DFT results

Pb2MgMoO6 (lead magnesium molybdenum oxide) in R3, No. 146 | DFT (r2SCAN) | average volume per atom: 12.8 A^3/atom
Ra-Ba-Pt compound Ra7BaPt in I4mm, No. 107 | DFT (r2SCAN) | volumetric mass density: 5.45 g/cm3 | E_compound − E_competing phases: 32 meV atom⁻¹ | cohesive energy of the solid: 2.21 eV per atom | total density of states (TDOS) at EF: 0.74 per eV per atom
rock-salt ZrN in Fm-3m, No. 225, -2.25% (001) biaxial strain | WC | average volume per atom: 11.5 A^3/atom [observed: unstrained ZrN (Fm-3m): volume 11.99 Å³/atom (diffraction)]
ScRhPdSb (scandium rhodium palladium antimonide) in F-43m, No. 216 | DFT (r2SCAN) | formation enthalpy: -0.82 eV per atom
ordered Hf0.5Ti0.5Se2 in C2/m, No. 12, 2D form, thickness of 2 layers | DFT (LDA) | electronic DOS in a window of about ±0.2 eV centered on the Fermi energy: 0.190 states/eV per atom
As1 B1 Ga1 N1 in P-6m2, No. 187 | PBE+D3(BJ) (remark: without LO-TO splitting) | highest-frequency Γ mode without LO–TO splitting: 910 cm⁻¹
B2 Mg3 O6 in R-3c, No. 167 | DFT (r2SCAN) | volumetric mass density: 3.12 g/cm3 | E_compound − E_competing phases: 172 meV atom⁻¹ | cohesive energy of the solid: 5.85 eV per atom [observed: B2 Mg3 O6 (kotoite, Pnnm): density 3.11 g/cm³]
Rb3(OH)3·2H2O in Cm, No. 8 | hybrid DFT (HSE06) | theoretical bandgap: 4.94 eV